First-principles data

rev-vdW-DF2 run on CaMgP2Te3Se3 (P1) finished: average volume per atom = 28.4 Å3/atom
r2SCAN+rVV10 run on monoclinic C10H14N8NiO2 (C2/m) finished: average volume per atom = 10.0 Å3/atom; vs experiment: volume = 10.42 Å³/atom (193 K, diffraction)
DFT (r2SCAN) run on tetragonal In2CaBa2O6 (I4/mmm) finished: average volume per atom = 16.0 Å3/atom
DFT (r2SCAN) run on tetragonal SnGaTi2 (I-4m2) finished: average volume per atom = 17.5 Å3/atom
DFT (r2SCAN) run on monoclinic SbP2O7 (P2_1/c) finished: average volume per atom = 14.1 Å3/atom
DFT (PBEsol) run on Fe2Co3Ga (P2/m) finished: average volume per atom = 11.2 Å3/atom
DFT (r2SCAN) run on tetragonal Ga4ZnCu (P4/mmm) finished: average volume per atom = 16.2 Å3/atom
DFT (r2SCAN) run on rhombohedral In3Te2 (R-3m) finished: average volume per atom = 30.9 Å3/atom
DFT (PBEsol) run on tetragonal PtSrGe3 (I4mm) finished: average volume per atom = 20.3 Å3/atom
r2SCAN+U run on Cr4WO12 (C2/c) finished: average volume per atom = 15.5 Å3/atom
PET-OMat-S (machine-learned potential) run on monoclinic Ga2InAlN2As2 (Pm) finished: average volume per atom = 17.9 Å3/atom
hybrid DFT (HSE06) run on tetragonal BiCu2LiS4 (I-42m), +0.75% isotropic strain within the (001) plane finished: average volume per atom = 21.2 Å3/atom
r2SCAN+rVV10 run on cubic PbGeClF3 (P2_13) finished: average volume per atom = 18.6 Å3/atom
PET-OMAD-S (machine-learned potential) run on tetragonal Pt2RhRu (P4/mmm) finished: average volume per atom = 14.2 Å3/atom
DFT (r2SCAN) run on rhombohedral Ag7Sr2 (R-3m) finished: average volume per atom = 22.4 Å3/atom
r2SCAN+rVV10 run on monoclinic InSbSe (Cm) finished: average volume per atom = 33.6 Å3/atom
DFT-LDA run on trigonal Sb4TeSe3Cl4 (P3m1), -0.8% isotropic strain within the (0001) plane finished: average volume per atom = 26.9 Å3/atom
MACE-MPA-0 (machine-learned potential) run on SnSbO4 (I-4m2) finished: average volume per atom = 14.9 Å3/atom
DFT (r2SCAN) run on tetragonal BiAg6Li11NaSb5 (P-4m2) finished: average volume per atom = 18.7 Å3/atom
DFT (r2SCAN) run on cubic Rh4Mn3Sc (Im-3m) finished: average volume per atom = 14.5 Å3/atom
DFT (r2SCAN) run on SrRh3Ge2 (Imma) finished: average volume per atom = 17.5 Å3/atom
DFT (PBEsol) run on tetragonal V2ZnO4 (I4_1/amd), +3% isotropic strain within the (001) plane finished: average volume per atom = 10.5 Å3/atom; vs experiment: unstrained V2ZnO4 (Fd-3m): volume = 10.62 Å³/atom (diffraction)
TPSS run on monoclinic GaLaTeSe (Pm), 2:2 superlattice finished: average volume per atom = 27.3 Å3/atom
vdW-DF2 run on tetragonal HgK2SiSe4 (I-42m), uniaxially strained by -2.4% along [001] finished: average volume per atom = 29.8 Å3/atom
DFT (r2SCAN) run on orthorhombic Mg10CaLi2 (Fmmm) finished: average volume per atom = 23.6 Å3/atom
SevenNet-l3i5 (machine-learned potential) run on rhombohedral MgCa4Se5 (R-3m) finished: average volume per atom = 25.4 Å3/atom
r2SCAN+rVV10 run on orthorhombic Ca3Se2S (Immm) finished: average volume per atom = 24.8 Å3/atom
r2SCAN+rVV10 run on trigonal Mg5EuSb4 (P-3m1) finished: average volume per atom = 27.5 Å3/atom
r2SCAN+U run on orthorhombic VScF7 (Cmcm) finished: average volume per atom = 12.7 Å3/atom
DFT (r2SCAN) run on rhombohedral Ga4Ba3O9 (R-3m) finished: average volume per atom = 12.7 Å3/atom
hybrid DFT (HSE06) run on rhombohedral VFeO3 (R-3) finished: average volume per atom = 10.1 Å3/atom
r2SCAN+D3(BJ) run on trigonal SiBiSe3 (P-31m) finished: average volume per atom = 27.5 Å3/atom